Calculated properties

DFT-r2SCAN gives Pd6Au5Te (Immm) an imaginary part of the interband dielectric function at 0.5 eV of 72, an imaginary part of the interband dielectric function at 0.75 eV of 58, an imaginary part of the interband dielectric function at 1 eV of 40, an imaginary part of the interband dielectric function at 1.25 eV of 33, an imaginary part of the interband dielectric function at 1.5 eV of 28 and an imaginary part of the interband dielectric function at 2 eV of 17.

DFT-r2SCAN predicts that Sr2Ag4Zn5 (Fmmm) has a C44 of 21.3 GPa, a C55 of 32.7 GPa and a C66 of 25.3 GPa.

DFT-PBEsol gives PbHOBr (#186) an elastic stiffness coefficient c13 of 29.74 GPa, an elastic stiffness coefficient c33 of 68.76 GPa, an elastic stiffness coefficient c44 of 11.15 GPa, a VRH Poisson's ratio of 0.368, a speed of sound (longitudinal, polycrystalline) of 2.981 km/s and a polycrystalline transverse sound velocity of 1.363 km/s.

DFT-r2SCAN predicts that Rb2MnH5 (#123) has a ΔEf of -0.20 eV atom⁻¹.

DFT-r2SCAN predicts that MgCu3Si2 (#71) has an imaginary part of the interband dielectric function at 3 eV of 21 and an imaginary part of the interband dielectric function at 5 eV of 6.0.

r2SCAN+rVV10 predicts that sulfur trioxide (#14) (evaluated at temperature T = 300 K) has a lattice contribution to the thermal conductivity parallel to a of 0.95 W/mK and a LTC along the c-axis of 0.92 W/mK.

HSE06+D3 predicts that C8H8Br4 (P21/c) (+2.25% biaxial strain in the (001) plane, other dimensions held) has a calculated minimum direct band gap of 4.591 eV, a hole conductivity effective mass (directional harmonic mean) of 1.776 m_e, a strain energy per atom of 0.442 meV/atom and a mean biaxial stress (tension positive) of 0.340 GPa.

DFT (LDA) predicts that HfSc5Ru8In2 (#10) has a near-Fermi-level density of states (DOS, window half-width ≈ 0.4 eV) of 0.855 states/eV per atom.

DFT-r2SCAN predicts that Mg3Pd4In (#139) has an imaginary part of the interband dielectric function at 0.5 eV of 39, an imaginary part of the interband dielectric function at 0.75 eV of 11, an imaginary part of the interband dielectric function at 1 eV of 5.2, an imaginary part of the interband dielectric function at 1.25 eV of 3.5, an imaginary part of the interband dielectric function at 1.5 eV of 2.9 and an imaginary part of the interband dielectric function at 2 eV of 5.2.

DFT-HSE06 gives the CsBa2Cr2F11(101) surface (#139) (terminated by half a plane of Cs over 2 F, from the bulk band edges) an E_vac − E_CBM of 1.01 eV.

DFT-PBEsol predicts that a (110) thin film of TbPd2Sn (thickness ~10 Å, Pb replacing the outermost Sn atoms) has a near-Fermi-level density of states (DOS, window half-width ≈ 0.2 eV) of 2.386 states/eV per atom, a spin polarization near EF of -71.96 % and a maximum spin magnetic moment on a single atom of 5.879 μ_B.

DFT-HSE06 gives sulvanite Cu3VS4 (P-43m) a calculated band gap of 2.03 eV. In experiments on it, the band gap is 1.3 eV (infrared absorption edge).

rev-vdW-DF2 predicts that a sheet of CdAt2 (P-3m1) (2 layers) has a cleaving energy of 0.22 J/m².

DFT-r2SCAN gives the triclinic zinc molybdate(001) surface (terminated by 3 O over Zn) a surface energy of 0.37 J/m².

DFT-r2SCAN gives Mg2ZnGa8 (#123) an ε1 at 633 nm of -41 and an imaginary part of the dielectric function at 633 nm of 28.

DFT-HSE06 gives an Ir_Al center in melt-quenched amorphous Al40O60 (site-averaged) (remark: this method missed its lab check; a learned potential made the glass; often inside a band) a vertical trap level above the valence band edge for q = +1 → +2 of -0.49 eV, a vertical charge transition level below the CBM, charge +1 to +2 of 5.95 eV, a vertical trap level above the valence band edge for q = 0 → -1 of 5.29 eV, a vertical charge transition level below the CBM, charge 0 to -1 of 0.17 eV, a vertical trap level above the valence band edge for q = -1 → -2 of 6.06 eV and a vertical charge transition level below the CBM, charge -1 to -2 of -0.60 eV.

DFT-r2SCAN predicts that CaCu4Si2 (Cmmm) has an imaginary part of the interband dielectric function at 3 eV of 10 and an imaginary part of the interband dielectric function at 5 eV of 8.0.

DFT-r2SCAN predicts that NaGa4 (I4/mmm) has an average volume of sodium atoms by Bader partitioning of 9.7 Å^3 and an average volume of gallium atoms by Bader partitioning of 22.1 Å^3.

DFT-HSE06 gives a V_O center in Y4GeO8 (#62) (Wyckoff site 4c, atomic coordinates 0.12, 0.25, 0.78) (remark: further charges may be stable) a transition level ε(+2/+1) measured from the VBM of 3.29 eV, a transition level ε(+2/+1) measured down from the CBM of 1.72 eV, a transition level ε(+1/0) measured from the VBM of 4.07 eV and a donor ionization energy (+1/0) of 0.93 eV.

DFT-HSE06 predicts that Sm4Ge3S12 (#161) (remark: 4f levels left out) has a calculated band gap of 2.94 eV.

r2SCAN+rVV10 gives LaInSb2 (#123) an atomic volume of 27.6 Å³/atom.

DFT-HSE06 gives V on Sn's site in Zn2SnSiP4 (I-4) an acceptor ionization energy (0/-1) of 0.48 eV and a transition level ε(0/-1) measured down from the CBM of 1.47 eV.

DFT-r2SCAN gives Mg2Au5Ge (#65) an abs(CQ) for Ge of 22.8 MHz and a highest NQR transition frequency for Ge of 3.66 MHz.

r2SCAN+SOC gives electrons in TbRhSi3 (I4mm) (remark: The undoped crystal's own electrons and holes change the coefficient by 10 μV/K or more up to 10²¹ per cm³ at 300 K, up to 10²¹ at 600 K and up to 10²¹ at 900 K, and the second set's often at heavier doping and lower temperature too. Those values, of which some even have their sign reversed, hang on the overlap, and on giving electrons and holes the same relaxation time. In the DFT code and without spin-orbit coupling, HSE06 gives these bands no gap) a thermopower at 900 K for a doping level of 1e+18 cm⁻³ of 5 μV/K, a thermopower at 900 K for a doping level of 1e+19 cm⁻³ of 5 μV/K, a thermopower at 900 K for a doping level of 1e+20 cm⁻³ of 5 μV/K and a thermopower at 900 K for a doping level of 1e+21 cm⁻³ of 4 μV/K.